First-principles data

BeZnS2 in P3m1, no. 156; rSCAN; harmonic mean of the directional hole effective masses: 0.574 mₑ
TlCdF3 in Pnma; r2SCAN+rVV10; ΔE_f: -2.25 eV per atom
FeNbBr8 in Cmcm, no. 63; r2SCAN+rVV10; calculated bandgap: 1.51 eV
D019 ZrNi3 in P6_3/mmc, no. 194; PW91; ΔE_f: -0.49 eV per atom
NaCuV2O6 in R3, no. 146; r2SCAN; volume per atom: 10.3 Å3/atom
10^18 cm⁻³ Si in AlGaN with 30% Al, grown at 1050 °C and Δμ(N) = −1 eV; VASP (PBEsol, Makov-Payne) (remark: the most electrons that any dose of the donor gives); common logarithm of the doping limit per cubic centimetre: 20.39
NiMnI4 in Imma, no. 74; r2SCAN+U; crystallographic density D_x: 5.19 g/cc; energy relative to competing phases: 16 meV atom⁻¹
2H-Si, at 8 GPa; HSE06@PBE; calculated E_g^dir: 1.923 eV; vs expt.: Si (phase not stated) at ambient pressure: smallest direct gap = 3.4 eV (4.2 K, at Γ point)
InN; GFN1-xTB (tight binding); volume per atom: 17.4 Å3/atom; vs expt.: volume = 15.39 Å³/atom (diffraction)
Hf2Al3 in Fdd2, no. 43; r2SCAN; volume per atom: 17.9 Å3/atom
NaAlSn in P4/nmm; r2SCAN; phonon contribution to the resistivity at T = 300 K along the best-conducting axis: 54.75 uOhm cm; resistivity anisotropy ρ_max/ρ_min: 53.85; Ziman resistivity ρ_e-ph at T = 77 K (r²SCAN): 17.05 uOhm cm; r2SCAN relative temperature coefficient of the electron-phonon resistivity, d(ln ρ)/dT, at 300 K: 0.348 % per K; Drude relaxation time at 300 K (r2SCAN): 6.5 fs; plasma energy ħω_p (r2SCAN): 3.04 eV
Sr3H2(BH4)2F2 in C2/m; r2SCAN; net magnetization: 0.00 μB/atom
PbO in Pmn2_1, no. 31, -0.8% biaxial strain in the (010) plane; rev-vdW-DF2; volume per atom: 18.9 Å3/atom; vs expt.: unstrained PbO (P4/nmm): volume = 19.83 Å³/atom (295 K, diffraction)
Zr3Fe4Ge4 in I4/mmm, no. 139, double counting: fixed, kelvin: 600; PBEsol+DMFT at 600 K with a fixed double counting, paramagnetic; paramagnetic DMFT band gap: 0.0 eV; DMFT mass enhancement: 4.0; Sommerfeld coefficient γ per formula unit from DMFT: 219.7 mJ/(mol K²); maximum single-axis long-lived local moment of the paramagnetic phase from DMFT: 1.7 μ_B; largest instantaneous local magnetic moment along one axis from DMFT: 2.29 μ_B
Hf6PoTe2 in P63/mcm; r2SCAN; crystallographic density D_x: 11.84 g/cc; energy relative to competing phases: 128 meV atom⁻¹; E_coh: 5.37 eV per atom; DOS(E_F): 0.35 per eV per atom
alpha-ZrNCl in Pmmn; HSE06; calculated smallest direct gap: 2.92 eV; vs expt.: ZrNCl (R-3m): smallest direct gap = 3.4 eV (at an unstated temperature, by optical absorption)
Sr2AgAuGe2 in P-6m2; r2SCAN; crystallographic density D_x: 6.74 g/cc; energy relative to competing phases: 36 meV atom⁻¹; E_coh: 3.54 eV per atom; DOS(E_F): 0.59 per eV per atom
WSiC2 in P-4m2; r2SCAN; electronic density of states near the Fermi level (within about 0.2 eV): 0.663 states/eV per atom; average band velocity magnitude at E_F: 4.128 10⁵ m/s; intraband plasma frequency ω_p (isotropic average): 5.734 eV; intraband plasma energy for polarisation parallel to the basal plane: 5.944 eV; ω_p ∥ c: 5.289 eV; (ρλ)_avg over directions: 7.601 10⁻¹⁶ Ω m²
As2O2Cl6 in P2_1/c, no. 14; r2SCAN+D4; crystallographic density D_x: 2.77 g/cc; energy relative to competing phases: -4 meV atom⁻¹
SbB3S6 in P-1, no. 2; r2SCAN; volume per atom: 27.8 Å3/atom
Fe4Co2AgAu in Pmmm, no. 47, 1 + 1 superlattice; r2SCAN (remark: doubtful: it includes the strain energy of another functional's geometry); ΔE_f: 0.11 eV per atom
Zn3SO2 in Cmc2_1, no. 36; PBE; calculated E_g^dir: 1.234 eV
La2MnGeO6 in R-3; r2SCAN+U; crystallographic density D_x: 6.76 g/cc; energy relative to competing phases: 4 meV atom⁻¹
Cs2ZrSeCl4 in Immm, no. 71; r2SCAN; crystallographic density D_x: 3.11 g/cc; energy relative to competing phases: 27 meV atom⁻¹; E_coh: 3.99 eV per atom
RbOCN in P4/mmm; r2SCAN; crystallographic density D_x: 2.79 g/cc; energy relative to competing phases: 25 meV atom⁻¹; E_coh: 5.05 eV per atom
Co2Ni2Al3 in R-3m, no. 166, +2.4% biaxial strain in the (0001) plane; PW91; electronic density of states near the Fermi level (within about 0.2 eV): 1.061 states/eV per atom; spin polarisation in the vicinity of the Fermi level: -42.87 %; highest spin moment of any atom: 1.026 μ_B
monoclinic Cu2SiS3 in Cc, no. 9; HSEsol; volume per atom: 17.2 Å3/atom
NaTlSe2 in I-42d, no. 122; HSE06; calculated smallest direct gap: 1.50 eV
ZrNi2P2 in I4/mmm, no. 139; r2SCAN; ΔE_f: -0.91 eV per atom
BaMg2SbAs in C2/m, no. 12; PBEsol; average nearest-neighbor distance around Sb (CN = 4): 2.865 Å; average nearest-neighbor distance around As (CN = 4): 2.734 Å
Hg3Te2At2 in I212121; r2SCAN+rVV10; calculated bandgap: 1.43 eV
Lu2Se3 in Pnma; r2SCAN+rVV10; ΔE_f: -2.05 eV per atom